Laboratory data

| formula | cell volume V [Å³], experimental |
|---|---|
| Ce2Ni21B6 (Fm-3m, Z = 4, 298 K) | 1218 |
| K2CuCl4(H2O)2 (tetragonal (H4_1), P42/mnm, 26 atoms per cell) | 439.4 |
| NiCo2O4 (spinel, Fd-3m, Z = 8, powder, X-ray diffraction) | 531.4 |
| LaHg (Pm-3m, Z = 1, diffraction) | 56.49 |
| Hg3H18C4S2N2Cl6O2 (P-1, 37 atoms per cell, 193 K, diffraction) | 473.8 |
| CaO (cF8, Fm-3m, 8 atoms per cell) | 110.6 |
| Cd2GaAgS4 (Pmn21, Z = 2) | 372.9 |
| Au (fcc, Fm-3m, 4 atoms per cell) | 67.82 |
| CdH4C3SBrN3 (P21/c, 52 atoms per cell, 296 K, diffraction) | 746.3 |
| Rb2Pt3S4 (Fmmm, 36 atoms per cell, diffraction) | 921.3 |
| EuGe3Pt (I4mm, 10 atoms per cell, powder X-ray diffraction) | 202.6 |
| MgMn6Sn6 (P6/mmm, Z = 1, single crystal, XRD) | 238.8 |
| CuB2O4 (tetragonal, I-42d, Z = 12) | 741.2 |
| K2PH4O5 (Cc, Z = 8, 100 K, diffraction) | 1161 |
| PbSnF4 (tetragonal, P4/nmm, Z = 2, 300 K, neutron diffraction) | 204.3 |
| C2H3 (R-3m, hexagonal axes, Z = 24, 238 K, diffraction) | 1069 |